| Compound | Symmetry | System | Method | Volume [Å³ per atom] | experimental value |
|---|---|---|---|---|---|
| K2Mg2SbAs | P4mm | - | r2SCAN+rVV10 | 28.9 | - |
| Ca17CuMo6O35F | P1, triclinic | - | DFT (r2SCAN) | 13.8 | - |
| VNi3 | Pmmn, orthorhombic | - | DFT (r2SCAN) | 10.9 | VNi3 (I4/mmm): volume = 11.14 Å³/atom (diffraction) |
| Y6Pt2Te3S | C2/m, monoclinic | - | r2SCAN+rVV10 | 26.4 | - |
| MgB | R-3m, rhombohedral | - | DFT (r2SCAN) | 12.6 | - |
| TlTeS | P1, triclinic | (001) plane strained biaxially by +0.75% | r2SCAN+SOC | 31.9 | - |
| Y2Si | Cmcm, orthorhombic | - | DFT (r2SCAN) | 26.1 | - |
| WMoTe3Se | P-6m2, hexagonal | - | r2SCAN+rVV10 | 24.3 | - |
| Cu2HgGeSe2Te2 | Fmm2, orthorhombic | (010) plane strained biaxially by +0.8% | hybrid DFT (HSE06) | 26.4 | - |
| PtAuGa4 | P4/mmm, tetragonal | - | DFT (r2SCAN) | 18.1 | - |
| AgSbTe2 | Cmmm | - | vdW-DF3-opt1 | 27.3 | AgSbTe2 (P4/mmm): volume = 27.91 Å³/atom (293 K, diffraction) |
| La15AuO24 | P-1, triclinic | - | DFT (r2SCAN) | 18.1 | - |
| PuSiPO | Pmc21, orthorhombic | - | DFT (r2SCAN) | 18.7 | - |
| NdSb5O12 | R-3m, rhombohedral | - | DFT (r2SCAN) | 13.9 | - |
| CuInSeS | I212121 | 1 + 1 superlattice | N12 | 22.5 | - |
| BaAsN | P-6m2 | - | r2SCAN+rVV10 | 26.0 | - |